Calculated properties

CaAgGa (space group Imm2) was studied in r²SCAN, where its product of resistivity and electron mean free path along the least favourable axis equals 34.2 ×10⁻¹⁶ Ω m².
Within r²SCAN, Ga₂NAs (space group No. 156) (+0.5% biaxial strain in the (0001) plane) is found to have a density of states N(E) averaged over approximately EF ± 0.2 eV of 0.109 states/eV per atom, a free-carrier plasma energy averaged over all directions of 2.296 eV, an intraband plasma frequency ωp (E ∥ ab) of 2.531 eV, a Drude ħω_p (c-axis component) of 1.733 eV, a direction-averaged resistivity scaling figure of merit (ρ0λ) of 53.09 10⁻¹⁶ Ω m² and an in-plane ρ0 × λ (⊥ c) of 42.28 10⁻¹⁶ Ω m².
ordered Cs₀.₅K₀.₅HS (space group No. 6) was studied in r²SCAN, where its ε(0) equals 8.4.
WCrMnAl (space group F-43m) was studied in r²SCAN, where its avg. Bader charge (W) equals -0.62 e, its avg. Bader charge (Cr) equals -0.06 e, its avg. Bader charge (Mn) equals -0.70 e and its avg. Bader charge (Al) equals 1.39 e.
Within B3LYP, wurtzite cadmium telluride (+1.6% biaxial strain in the (10-10) plane, other dimensions held) is found to have a calculated bandgap energy of 1.50 eV. When CdTe (P63mc) is measured, the band gap is 1.47 eV (film, UV-Vis absorption).
Within r2SCAN+rVV10, Cs₂PbO₂ (space group No. 2) is found to have a mh* (9° from b*) of 1.2 m_e, a m* of holes at 8° from the a-axis of 3.5 m_e and a hole effective mass mh* normal to the (001) plane of 33 m_e.
Within HSE, the carbon–hydrogen complex (C_{N}–Hᵢ) in hexagonal boron nitride (remark: C_N–H_i(-2) is lower with its parts further apart) is found to have a binding energy for C_{N}[-] + Hᵢ[-] → (C_{N}–Hᵢ)[2-] (positive = bound) of -0.74 eV.
Co₂NiCdN (space group No. 123) was studied in WC, where its density of states N(E) averaged over approximately EF ± 0.2 eV equals 0.977 states/eV per atom, its spin polarisation in the vicinity of the Fermi level equals -50.16 % and its maximum local spin moment equals 0.985 μB.
C₈H₂₄FeN₂Se₁₀Sn₄ (space group No. 82) was studied in r2SCAN+rVV10, where its electron mass m* in the basal (ab) plane equals 0.93 m_e and its effective electron mass in the c direction equals 0.45 m_e.
cubic PbTiO₃(110) with an orthorhombic Sr₂In₂O₅(100) overlayer was studied in r2SCAN+rVV10, where its smallest cross-interface atomic separation equals 1.92 Å.
CsBa₂Pd₂Si₁₅ (space group No. 74) was studied in r2SCAN, with independent particles, where its 365 nm k value of the film equals 2.61 and its film RI at 365 nm equals 3.49.
Within r2SCAN+rVV10, AgBiSn₂Te₄ (space group No. 10) is found to have an unscreened Drude ħω_p of 1.89 eV, a smallest eigenvalue of the unscreened plasma frequency tensor of 1.35 eV, a lowest plasmon excitation energy of 15.13 eV, a negative of the ratio of the real to the imaginary part of the permittivity at 633 nm of 0.30, a solar absorptance of an opaque sample of 34 % and a visible light transmission (VLT) through a 10 nm film of 16 %.
Within GGA-PBEsol, AgCuZnGeTe4 (space group I-4) (-0.75% biaxial strain in the (001) plane) is found to have a lowest optical phonon frequency at Γ (imaginary shown as negative) of 39.94 cm^-1.
A vacancy on the arsenic sublattice (V_{As}) in CuAu-I ordered In₀.₅Ga₀.₅As was studied in DD-RSH-CAM, where its (+/0) defect level above the top of the valence band equals 0.80 eV and its (+/0) defect level below the bottom of the conduction band equals 0.00 eV.
a hexagonal Sc₅Si₃(101̄0)/cubic perovskite KTaO₃(110) Schottky contact was studied in r2SCAN+rVV10 with HSE06 band edges (remark: this method failed a lab check: a barrier's change between two metals on one substrate), where its barrier height ΦBn equals -0.198 eV and its barrier height ΦBp equals 3.63 eV.
C9H7NS2 (space group P21/c) was studied in r2SCAN+rVV10, where its formation energy from the elements equals 0.02 eV/atom.